Calculated properties

| Formula | Symmetry | Case | expt. | Functional | Result |
|---|---|---|---|---|---|
| BaAgScTe3 | Cmcm | - | - | r²SCAN+rVV10 shifted to the HSE06 gap | calculated onset above band gap 0.37 eV; onset of direct absorption at 10 per μm 2.25 eV; direct absorption at 589 nm 5.2 per μm; efficiency of an ideal solar cell 0.5 μm thick by direct absorption 20.6 % |
| Tl3Y2CrS6 | C2/m | - | - | r²SCAN | distance to the next valence band of its spin 0.85 eV |
| TaCo3 | R-3m | - | - | r²SCAN | absorption of a small sphere in water (400 to 700 nm) 6.7 μm²/μm³; absorption of a small sphere in water (700 to 1350 nm) 2.7 μm²/μm³ |
| Cu2AuAlSe4 | I-42m | - | - | r²SCAN | nearest neighbours (Cu–Se) 2.39 Å; nearest neighbours (Al–Se) 2.40 Å; nearest neighbours (Au–Se) 2.56 Å |
| Fe2Cu8O7 | C2 | - | - | r²SCAN+U | magnetic moment 0.00 μB/atom |
| polar orthorhombic HfO2 | Pca2_1 | P = 10 GPa | HfO2 (P21/c) at ambient pressure: volume 11.53 Å³/atom (diffraction) | LDA | volume 10.2 Å³/atom |
| VMnLi2F6 | R3 | - | - | r²SCAN+U | electron mass (in the ab plane) 0.62 m_e; electron mass (along c) 0.61 m_e |
| BeScB4 | Pbam | - | - | r²SCAN | absorption of a small sphere in water (400 to 700 nm) 18 μm²/μm³; absorption of a small sphere in water (700 to 1350 nm) 5.7 μm²/μm³ |
| α-GaAsO4 | - | - | - | r²SCAN+D3, Reuss's bound, as under hydrostatic pressure | bulk modulus 38 GPa |
| corkite (PbFe3PO14SH6) | - | for T = 300 K | - | r²SCAN+U | lattice thermal conductivity within one 100 nm grain (a) 1.1 W/(m K); lattice thermal conductivity within one 100 nm grain (b) 1.1 W/(m K); lattice thermal conductivity within one 100 nm grain (c) 0.92 W/(m K) |
| RhNi4Ti | P6/mmm | - | - | r²SCAN | Curie temperature 167 K; mean field temperature 232 K; Curie Weiss temperature 232 K; magnon bandwidth 653 meV |
| PbReO4Cl | Pmn21 | electrons | - | r²SCAN with spin–orbit coupling | highest power factor over relaxation time (300 K) 12 ×10¹⁰ W/(m K² s); highest power factor over relaxation time (600 K) 16 ×10¹⁰ W/(m K² s); highest power factor over relaxation time (900 K) 16 ×10¹⁰ W/(m K² s) |